First-principles data

compound & symmetry & system & theory & remark & result & experimental value \\
\hline
Li3N & P6/mmm & on the r2SCAN structure & G₀W₀@r2SCAN & - & calculated band gap 2.3 eV & band gap 2.18 eV (hexagonal alpha-Li3N, single crystal, optical measurement) \\
melt-quenched amorphous Ge$_{35}$Sb$_{16}$Se$_{49}$ (at.%) & - & - & r2SCAN with HSE06's shift & a learned potential made the glass & n (λ = 1550 nm) 3.878 & - \\
FPb$_{3}$Sr$_{5}$ & I4/mcm & - & r2SCAN & - & Sr–F nearest-neighbor distance 2.51 Å; nearest-neighbour Pb–Pb distance 3.10 Å; Sr–Pb nearest-neighbor distance 3.43 Å & - \\
CeLaO$_{2}$ & P$\bar{6}$m2 & compare: mixture & PBEsol & - & volume calculated with the PBEsol functional 18.78 Å³/atom; PBEsol formation energy -2.753 eV/atom; maximum atomic moment m$_{max}$ at the PBEsol level 0.76 Bohr magnetons & - \\